{"compound": "SnNb4Se8", "space_group": "No. 12", "method": "r2SCAN+rVV10", "mean atomic volume [Å^3/atom]": 22.5}
{"compound": "Sr6Au3N", "space_group": "No. 14", "method": "r2SCAN meta-GGA", "mean atomic volume [Å^3/atom]": 31.4}
{"compound": "MnScMoO4", "space_group": "No. 74", "method": "r2SCAN+U", "mean atomic volume [Å^3/atom]": 12.4}
{"compound": "Sr2MgRh4Sn3", "space_group": "P-4m2", "method": "r2SCAN meta-GGA", "mean atomic volume [Å^3/atom]": 21.8}
{"compound": "C26H32N4NiO4P2S4", "space_group": "P-1", "method": "r2SCAN+rVV10", "mean atomic volume [Å^3/atom]": 10.4}
{"compound": "BaMg3O4", "space_group": "No. 65", "method": "MACE-MPA-0 (machine-learned potential)", "mean atomic volume [Å^3/atom]": 12.8}
{"compound": "TiZn2Si", "space_group": "P4/mmm", "method": "rSCAN", "mean atomic volume [Å^3/atom]": 14.0}
{"compound": "IrSF", "space_group": "No. 12", "method": "r2SCAN+rVV10", "mean atomic volume [Å^3/atom]": 15.5}
{"compound": "Sr3Fe2Sc2As2O5", "space_group": "No. 139", "method": "r2SCAN meta-GGA", "mean atomic volume [Å^3/atom]": 16.1}
{"compound": "ScU3Cu8Si8", "space_group": "No. 107", "system": "+1.5% isotropic strain within the (001) plane", "method": "MACE-MPA-0 (machine-learned potential)", "mean atomic volume [Å^3/atom]": 15.7}
{"compound": "Sr2Ag2TeSeF2", "space_group": "No. 99", "method": "r2SCAN meta-GGA", "mean atomic volume [Å^3/atom]": 21.4}
{"compound": "Pb2ZnS3", "space_group": "No. 63", "method": "GGA-PBEsol", "mean atomic volume [Å^3/atom]": 22.8}
{"compound": "Ir3MoO8", "space_group": "No. 71", "method": "r2SCAN meta-GGA", "mean atomic volume [Å^3/atom]": 10.8}
{"compound": "Li5Ni2Fe5O12", "space_group": "C2", "method": "r2SCAN+U", "mean atomic volume [Å^3/atom]": 9.0}
{"compound": "Sn2In2Te5", "space_group": "No. 156", "system": "P3m1 ordering, 21% unlike pairs", "method": "rev-vdW-DF2", "mean atomic volume [Å^3/atom]": 31.6}
{"compound": "Sc2ZrOs2Cd", "space_group": "P4/mmm", "method": "r2SCAN meta-GGA", "mean atomic volume [Å^3/atom]": 18.6}
{"compound": "MnFeTe4", "space_group": "No. 10", "method": "r2SCAN+rVV10", "mean atomic volume [Å^3/atom]": 25.4}
{"compound": "ordered Mg0.5Zn0.5S0.75Te0.25", "space_group": "No. 160", "method": "SevenNet-l3i5 (machine-learned potential)", "mean atomic volume [Å^3/atom]": 24.0}
{"compound": "K3FeTe2O9", "space_group": "No. 164", "method": "r2SCAN+U", "mean atomic volume [Å^3/atom]": 12.2}
{"compound": "TcCl4F", "space_group": "No. 2", "method": "r2SCAN+rVV10", "mean atomic volume [Å^3/atom]": 23.4}
{"compound": "zircon-type lutetium orthovanadate", "method": "r2SCAN meta-GGA", "mean atomic volume [Å^3/atom]": 12.8, "expt.": "volume = 12.80 Å³/atom (298 K, diffraction)"}
{"compound": "Ir2Co", "space_group": "No. 12", "method": "r2SCAN meta-GGA", "mean atomic volume [Å^3/atom]": 13.3}
{"compound": "NaLi2Bi3S6", "space_group": "No. 12", "method": "r2SCAN meta-GGA", "mean atomic volume [Å^3/atom]": 22.4}
{"compound": "BiMgCo3O8", "space_group": "No. 166", "method": "r2SCAN+U", "mean atomic volume [Å^3/atom]": 11.2}
{"compound": "Ti2AlC MAX phase", "space_group": "No. 194", "method": "r2SCAN meta-GGA", "mean atomic volume [Å^3/atom]": 13.9}
{"compound": "CsRbZn2As2", "space_group": "P-3m1", "method": "r2SCAN+rVV10", "mean atomic volume [Å^3/atom]": 28.9}
{"compound": "Sr2LuBiO6", "space_group": "No. 225", "method": "GGA-PBEsol", "mean atomic volume [Å^3/atom]": 14.8}
{"compound": "Hf3Nb3Ge2Si", "space_group": "No. 189", "method": "rSCAN", "mean atomic volume [Å^3/atom]": 18.0}
{"compound": "Fr3PaTe8", "space_group": "No. 121", "method": "r2SCAN+rVV10", "mean atomic volume [Å^3/atom]": 45.3}
{"compound": "SrPdTe", "space_group": "F-43m", "method": "r2SCAN meta-GGA", "mean atomic volume [Å^3/atom]": 27.2}
{"compound": "Mn9Fe2N8", "space_group": "C2/m", "method": "r2SCAN meta-GGA", "mean atomic volume [Å^3/atom]": 10.0}
{"compound": "LaZn4In", "space_group": "No. 65", "method": "SOGGA", "mean atomic volume [Å^3/atom]": 18.7}